DFT results

sodium metaniobate in R3m, No. 160 was studied in PBEsol, where its cell volume per atom equals 12 Å3/atom. Measurements on NaNbO3 (Pbcm) find a volume of 11.92 Å³/atom (diffraction).
TlBi$_3$O$_4$Cl$_2$ in Amm2, No. 38 was studied in r2SCAN+rVV10, where its average Bader volume of Tl equals 25.3 Å^3, its average Bader volume of Bi equals 20.1 Å^3, its average Bader volume of O equals 13.2 Å^3 and its average Bader volume of Cl equals 28.4 Å^3.
Within PBEsol, SrPdSn$_4$ in Cmcm, No. 63 is found to have a density of states N(E) averaged over approximately E$_F$ ± 0.4 eV of 0.458 states/eV per atom.
Within PET-MAD-S 1.6 (machine-learned potential), MgAg6Al in P4/mmm is found to have a bulk modulus B$_0$ of 78 GPa.
CeIr$_3$ in R$\bar{3}$m, No. 166 (+1.6% uniaxial strain parallel to [11$\bar{2}$0]) was studied in r2SCAN, where its cell volume per atom equals 18 Å3/atom. As measured, unstrained CeIr3 (R-3m) has a volume of 17.65 Å³/atom (diffraction).
Sn$_4$PbS$_2$Se$_3$ in Imm2, No. 44 (at 3 gigapascals) was studied in r2SCAN, where its softest optical mode frequency at q = 0 (negative if unstable) equals -80.07 cm-1.
Within r2SCAN, La2Ni3AuGe4 in P-4m2 is found to have a number of electrons in occupied 5d states per Au atom of 9.5, a centroid of the occupied Au 5d PDOS (E$_F$ = 0) of -5.35 eV, a number of electrons in occupied 4s states per Ge atom of 1.4, a centroid of the occupied Ge 4s PDOS (E$_F$ = 0) of -8.83 eV, a number of electrons in occupied 4p states per Ge atom of 3.0 and a centroid of the occupied Ge 4p PDOS (E$_F$ = 0) of -3.19 eV.
Tl3Pr3HfS8 in R-3m was studied in r2SCAN+rVV10, where its thallium electric field gradient (V$_{zz}$) equals -7.87 ×10²¹ V/m² and its η$_Q$(Tl) equals 0.29.
Ca$_2$MgPt$_3$Si$_4$ in P$\bar{4}$m2, No. 115 was studied in r2SCAN, where its ω$_p$ equals 5.01 eV, its root-mean-square Fermi velocity equals 6.59 ×10⁵ m/s, its ρλ equals 13.5 ×10⁻¹⁶ Ω m², its minimum plasma frequency equals 3.87 eV, its largest intraband plasma frequency equals 5.49 eV and its product of resistivity and electron mean free path along the most favourable axis equals 11.5 ×10⁻¹⁶ Ω m².
La$_2$PtAgGe$_4$ in Amm2, No. 38 was studied in r2SCAN, where its N(E$_F$) including spin-orbit coupling equals 0.33 per eV per atom.
Within r2SCAN, Pd5Pt4Si4 in I4/m is found to have a L* value of 79, an a* of -1, a yellowness (b*) of 6 and a C*$_{ab}$ of 6.
Within r2SCAN+rVV10 shifted to the HSE06 gap, Cs$_2$PbCl$_2$F$_2$ in I4/mmm, No. 139 is found to have a n$_o$(589 nm) of 1.73 and a RI at 589 nm (along c) of 1.84.
Within r2SCAN, NiHg in Pm$\bar{3}$m, No. 221 is found to have a N(E$_F$) including spin-orbit coupling of 0.59 per eV per atom.
Within HSE06, a complex of an Al-on-Ga substitution and a vacancy on the In sublattice (AlGa–VIn) in indium gallium zinc oxide in P2/m, No. 10 (alloy in an ordered configuration) (remark: the host may rearrange around Al_Ga–v_In(0); Al_Ga–v_In can rearrange into a lower defect) is found to have a metastable transition level ε(0/−1) measured from the VBM of 1.53 eV and a metastable transition level ε(0/−1) measured down from the CBM of 1.45 eV.
Within r2SCAN with HSE06 band edges, Ga vacancy in MgScGaO4 in Imma (in the growth that favours it most) is found to have a formation energy E$_f$ of the defect with charge +3 for a Fermi level at the top of the valence band of 2.88 eV, a formation energy E$_f$ of the defect with charge +1 for a Fermi level at the top of the valence band of 4.36 eV, a formation energy E$_f$ of the defect with charge -2 for a Fermi level at the top of the valence band of 9.27 eV and a formation energy E$_f$ of the defect with charge -3 for a Fermi level at the top of the valence band of 11.90 eV.
Within r2SCAN+rVV10, BaLa5P6 in C2/m is found to have a small-sphere absorption in water over the 400–700 nm range of 12 μm²/μm³ and a small-sphere absorption in water over the 700–1350 nm range of 7.9 μm²/μm³.
Within r2SCAN, inverse spinel Mg2SnO4 in Imma (remark: without LO-TO splitting) is found to have a highest Γ-point phonon frequency of 656 cm-1.
SrCaPtZn in F$\bar{4}$3m, No. 216 was studied in PBEsol, where its softest optical mode frequency at q = 0 (negative if unstable) equals 60.22 cm-1, its λ equals 0.575 and its electron mean free path λ (300 K) equals 5.348 nm.
Within HSE06, a N-on-O substitution (N$_\text{O}$) in gallium orthovanadate in Cmcm, No. 63 (8g site at (0.23, 0.98, 0.25)) (remark: further charges may be stable) is found to have a transition level ε(0/−1) measured from the VBM of 2.28 eV and a transition level ε(0/−1) measured down from the CBM of 2.48 eV.
amorphous Ge30As7S35Te28 was studied in r2SCAN+rVV10 (remark: a learned potential made the glass; this method failed its lab check; its conductivities tend to be low), where its 600 K thermal conductivity by the Allen-Feldman (AF) method equals 0.153 W/(m·K).
Sr4ZnCdSn4O2S12 in P-4 was studied in r2SCAN, where its bulk modulus B$_0$ equals 43 GPa.
Hole transport in AuIn$_5$S$_8$ in F$\bar{4}$3m, No. 216 was studied in r2SCAN + SOC (remark: The undoped crystal's own electrons and holes change the coefficient by 10 μV/K or more up to 10²⁰ per cm³ at 300 K, up to 10²⁰ at 600 K and up to 10²¹ at 900 K, and the second set's often at heavier doping and lower temperature too. Those values, of which some even have their sign reversed, hang on the gap, and on giving electrons and holes the same relaxation time. r2SCAN usually makes a gap too narrow. HSE06 gives these bands a gap of 0.56 eV), where its S (900 K, doping 1e+18 cm⁻³) equals -79 μV K⁻¹, its S (900 K, doping 1e+19 cm⁻³) equals -74 μV K⁻¹, its S (900 K, doping 1e+20 cm⁻³) equals 6 μV K⁻¹ and its S (900 K, doping 1e+21 cm⁻³) equals 187 μV K⁻¹.
A H interstitial defect (H$_\text{i}$) in Cd$_2$ZnS$_3$ in Imm2, No. 44 (Δμ at the growth limit of lowest defect ΔH$_f$) was studied in r2SCAN with HSE06 band edges, where its formation energy E$_f$ of the defect with charge +1 for a Fermi level at the top of the valence band equals 0.09 eV and its formation energy E$_f$ of the defect with charge -1 for a Fermi level at the top of the valence band equals 4.20 eV.
Y$_3$Mg$_2$Os in Cmmm, No. 65 was studied in r2SCAN, where its bulk modulus B$_0$ equals 57 GPa.